Within PBEsol, CaAg2Sn2 (Fmmm) is found to have a mean density of states in a window of roughly ±0.4 eV centred on EF of 0.360 states/eV per atom and a Γ-point frequency of the computational cell's topmost phonon branch of 202.5 cm⁻¹.
Within r²SCAN, the neutral C(i) defect in body-centered cubic elemental sodium (simulation box of 32 atoms) (remark: doubtful) is found to have a mean density of states in a window of roughly ±0.4 eV centred on EF of 0.507 states/eV per atom.
The Pd(Au) defect in AuCuAl (Ama2) (1/12 substitution) was studied in r²SCAN, where its mean density of states in a window of roughly ±0.4 eV centred on EF equals 0.255 states/eV per atom.
Within HSE06, Ir2Ga5 (C2/c) (-1% strain applied along the [010] axis) is found to have a mean density of states in a window of roughly ±0.4 eV centred on EF of 0.134 states/eV per atom, an E(ε) − E(0) of 1.002 meV atom⁻¹ and a uniaxial stress σ (positive in tension) of -1.960 GPa.
Sc5TiW2Zn4 (I4mm) was studied in HSE12s, where its mean density of states in a window of roughly ±0.4 eV centred on EF equals 0.832 states/eV per atom.
Within PBEsol, the Al(Cu) defect (site 2 of 2) in Cu3SbS4 (Pmn21) (1/12 substitution) is found to have a mean density of states in a window of roughly ±0.4 eV centred on EF of 0.406 states/eV per atom.
The neutral Ni(Cu) defect (4-fold site) in Cu2NiSiO5 (C2/m) (simulation box of 36 atoms) was studied in PBEsol, where its mean density of states in a window of roughly ±0.4 eV centred on EF equals 0.303 states/eV per atom and its highest spin moment of any atom equals 1.573 Bohr magnetons.
Ti4N (Pm-3m) was studied in WC, where its mean density of states in a window of roughly ±0.4 eV centred on EF equals 0.976 states/eV per atom.
Within r²SCAN, Ni3Pt (I4/mmm) is found to have a mean density of states in a window of roughly ±0.4 eV centred on EF of 1.114 states/eV per atom, a spin polarization ratio near the Fermi energy of -72.26 %, a highest spin moment of any atom of 0.868 Bohr magnetons and an orbital moment m_orb of the most strongly magnetic element of 0.036 Bohr magnetons.
Within rev-vdW-DF2, the neutral Zr(Bi) defect in HfZrBi (I4mm) (simulation box of 27 atoms) is found to have a mean density of states in a window of roughly ±0.4 eV centred on EF of 0.864 states/eV per atom.
HfAg (P4/nmm) was studied in r2SCAN-L, where its mean density of states in a window of roughly ±0.4 eV centred on EF equals 0.509 states/eV per atom.
The Ag(Rh) defect in RhPtGe2 (Pmn21) (1/8 substitution) was studied in HSE06, where its mean density of states in a window of roughly ±0.4 eV centred on EF equals 0.190 states/eV per atom.
Within PBEsol, a neutral In interstitial in Au3In4Sb2 (P3m1) (36-atom cell) is found to have a mean density of states in a window of roughly ±0.4 eV centred on EF of 0.350 states/eV per atom.
Within r²SCAN, Mn3NiSn8 (P422) (remark: not the ground state) is found to have a mean density of states in a window of roughly ±0.4 eV centred on EF of 0.541 states/eV per atom, a spin polarization ratio near the Fermi energy of -20.31 % and a highest spin moment of any atom of 3.825 Bohr magnetons.
Ni9CdIn2 (P-3m1) (same cell size and shape as Pt9CdIn2) was studied in LDA, where its mean density of states in a window of roughly ±0.4 eV centred on EF equals 1.752 states/eV per atom, its spin polarization ratio near the Fermi energy equals -40.56 % and its highest spin moment of any atom equals 0.353 Bohr magnetons.
The neutral Va(Se) defect (site 1 of 5) in TaPt2SSe5 (Cm) (simulation box of 36 atoms) was studied in rVV10 (remark: doubtful: the average over energy may be far from the value at the Fermi level itself, and can even change the other way), where its mean density of states in a window of roughly ±0.4 eV centred on EF equals 0.347 states/eV per atom.
Hf2CoSb (P21/m) was studied in HSE06, where its mean density of states in a window of roughly ±0.4 eV centred on EF equals 0.414 states/eV per atom.
Zr8Co3Ni (P422) was studied in HSE06, where its mean density of states in a window of roughly ±0.4 eV centred on EF equals 0.741 states/eV per atom, its Γ-point frequency of the computational cell's topmost phonon branch equals 230.7 cm⁻¹ and its enthalpy of mixing ΔH_mix from the I4/mcm end members Zr2Co and Zr2Ni equals 6.405 meV atom⁻¹.
Within SCAN+rVV10, ScCuSnSe2Te (Cmcm) is found to have a mean density of states in a window of roughly ±0.4 eV centred on EF of 0.096 states/eV per atom.
The neutral C(i) defect in TiMnRuSi (F-43m) (simulation box of 32 atoms) was studied in r²SCAN, where its mean density of states in a window of roughly ±0.4 eV centred on EF equals 0.332 states/eV per atom, its spin polarization ratio near the Fermi energy equals -56.12 % and its M_tot per cell equals 5.961 Bohr magnetons.
Within PBEsol, V4CrFe3 (P4/mmm) is found to have a mean density of states in a window of roughly ±0.4 eV centred on EF of 1.133 states/eV per atom, a spin polarization ratio near the Fermi energy of 30.16 % and a highest spin moment of any atom of 0.912 Bohr magnetons.
CrAu4 (C2/m) (+3% biaxial strain parallel to (001)) was studied in PBEsol, where its mean density of states in a window of roughly ±0.4 eV centred on EF equals 0.492 states/eV per atom, its Γ-point frequency of the computational cell's topmost phonon branch equals 193.7 cm⁻¹, its highest spin moment of any atom equals 3.574 Bohr magnetons, its E(ε) − E(0) equals 15.05 meV atom⁻¹ and its average in-plane normal stress (+ tensile, − compressive) equals 4.755 GPa. Experimentally, unstrained CrAu4 (Au4X structure, I4/m) has an ordered moment of 3.2 μB (for Cr, literature magnetic measurement).
AgAlTe2 (Amm2) was studied in r2SCAN+D4, where its mean density of states in a window of roughly ±0.4 eV centred on EF equals 0.147 states/eV per atom.
Within PBEsol, PdCu4 (C2/m) is found to have a mean density of states in a window of roughly ±0.4 eV centred on EF of 0.328 states/eV per atom.